Crystal  Symmetry  System  lab value  Functional  Remark  V/N [A^3/atom]
InGa3N4  P-4m2  -  -  PBEsol  -  12.3
ThSnS$_3$  No. 11  -  -  r²SCAN  -  25.4
Cs$_2$MgFe(CN)$_6$  No. 225  -  -  r²SCAN  -  17.5
CoScSe  No. 62  -  -  r2SCAN+rVV10  -  14.5
Ba$_3$PbMgUO$_9$  No. 129  -  -  r²SCAN  -  15.2
Zr$_2$ZnIn  No. 123  -  -  r²SCAN  -  20.1
Pt5Ag  P4/mmm  -  -  vdW-DF-C09  -  15.4
ZrCrGe  No. 139  -  -  r2SCAN+rVV10  doubtful: the cells may be in different spin or electronic states, so their differences needn't come from the stated change  16.1
Ge$_3$Sn$_4$C$_3$  No. 160  at p = 10 GPa  -  PBEsol  -  17.0
MgZnTe2  P-4m2  -  -  PBEsol  -  30.6
MgTi$_2$O$_4$  No. 63  (001) biaxial strain, ε = +1.5%  -  r²SCAN  -  10.0
Ta2Co3Cu  R-3m  -  -  SG4  -  12.5
CsBrF4  Immm  -  -  r²SCAN  -  19.7
GaBP2  P3m1  -  -  SevenNet-l3i5 (machine-learned potential)  -  15.6
CdI2  P-3m1  -  CdI2 (P3m1): volume = 35.47 Å³/atom (diffraction)  r2SCAN+rVV10  -  35.9
YSc$_3$S$_4$  No. 65  -  -  r²SCAN  -  18.6
CaNiAuSi2  I-4m2  -  -  PET-OMat-S (machine-learned potential)  -  17.2
Sc3MnC4  Immm  -  -  r²SCAN  -  11.4
BaLa2MnO6  C2/m  -  -  r2SCAN+U  -  16.2
Zr$_3$IrCoNiAl$_3$  No. 174  -  -  PBEsol  -  16.0
Ba4AgCuO6  Cmcm  -  -  r²SCAN  -  17.7
Hf$_2$C  No. 164  -  -  PBEsol  -  16.1
WNbSiN  No. 25  -  -  r²SCAN  -  13.2
MgO  Fm-3m  -  volume = 9.35 Å³/atom (300 K, diffraction)  r2SCAN+U  -  9.3
CeTh$_7$O$_{16}$  No. 69  -  -  r²SCAN  -  14.5
HoAsSe  No. 62  -  -  r²SCAN  -  22.0
Na$_3$LiPa$_2$Se$_6$  No. 12  -  -  r2SCAN+rVV10  -  25.5
Y$_6$BiAs$_3$P$_2$  No. 12  -  -  r2SCAN+rVV10  -  24.9
VMoNi4  Pmmm  1 + 1 superlattice  -  optB86b-vdW  -  11.7
YZn2Ga2  Fmmm  -  -  r2SCAN+rVV10  -  17.7
ScMg$_3$Pd$_{12}$  No. 123  -  -  r²SCAN  -  15.3
Bi$_2$SbSe$_4$  No. 74  -  -  HSE06  -  29.3